DFT results

r²SCAN predicts that In₃Ga₄AlAs₈ (Pm) (+2% (010) biaxial strain) has a lattice constant a of 6.925 Å, a lattice constant b of 4.066 Å, a lattice constant c of 14.54 Å, a density of 5.071 g/cm³, a mean distance to the nearest neighbour of 2.510 Å and a shortest distance from In to its first shell of neighbours of 2.603 Å.
r²SCAN gives chlorine incorporated on the boron sublattice in SrPt₂B (P3₂12) (site fraction 1/9) a lattice constant a of 5.763 Å, a lattice constant c of 7.643 Å and a change in volume per atom of 3.975 %.
r²SCAN predicts that nitrogen incorporated on the sulfur sublattice (site 1 of 2) in Y₄SiSeS₂ (P2/m) (x_N = 12.5%) has a lattice constant a of 6.879 Å, a lattice constant b of 3.981 Å, a lattice constant c of 6.975 Å, a mean distance from the doped site to its 6 nearest neighbours of 2.550 Å and a change in volume per atom of -1.879 %.
When Sr2Bi2O5 (Pnma) is measured, a = 14.307 Å (powder XRD, on the paper's own axes). LDA gives Sr₂Bi₂O₅ (Pnma) a lattice constant a of 13.955 Å, a lattice constant b of 6.083 Å and a lattice constant c of 7.520 Å.
r²SCAN gives SnSi₄Ge₄C (Cm) (+2.25% (100) biaxial strain) a lattice constant a of 19.91 Å, a lattice constant b of 3.888 Å, a lattice constant c of 5.544 Å, a density of 4.290 g/cm³, a mean distance to the nearest neighbour of 2.260 Å and a shortest distance from Ge to its first shell of neighbours of 2.384 Å.
r²SCAN predicts that Si₃C₂Ge (I-4m2) has a lattice constant a of 3.285 Å, a lattice constant c of 14.68 Å, a density of 3.793 g/cm³, a mean distance to the nearest neighbour of 1.999 Å, a shortest distance from Ge to its first shell of neighbours of 2.297 Å and a longest distance from Ge to its first shell of neighbours of 2.297 Å.
HSEsol gives Na₂Zn₃(SeO₃)₄ (C2/c) a lattice constant a of 12.191 Å, a lattice constant b of 6.642 Å, a lattice constant c of 14.530 Å and a cell angle β of 90.21 degrees.
In the lab, MgCu2 (Fd-3m) shows a = 7.04 Å (Cu2Mg type (C15)). r2SCANh gives MgCu₂ (Fd-3m) a lattice constant a of 6.985 Å.
r²SCAN predicts that Bi substituting for Te (next to 4 Hg) in MgCd2Hg2Te5 (F222) (1 in 15) has a lattice constant a of 6.532 Å, a lattice constant b of 6.512 Å, a lattice constant c of 33.11 Å, a mean distance from the doped site to its 4 nearest neighbours of 2.829 Å and a change in volume per atom of 0.468 %.
Experimentally, ErPdSb (F-43m) has a = 6.472 Å (single crystal, single-crystal X-ray diffraction). r2SCAN0 predicts that ErPdSb (F-43m) has a lattice constant a of 6.491 Å.
r²SCAN gives nitrogen incorporated on the carbon sublattice in hafnium lead carbide MAX phase (site fraction 1/8) a lattice constant a of 3.367 Å, a lattice constant c of 14.54 Å, a mean distance from the doped site to its 6 nearest neighbours of 2.278 Å and a change in volume per atom of -0.446 %.
r²SCAN gives SrMgAl₄ (P6/mmm) a lattice constant a of 4.611 Å, a lattice constant c of 7.314 Å, a density of 2.711 g/cm³, a mean distance to the nearest neighbour of 2.857 Å and a shortest distance between two atoms of 2.662 Å.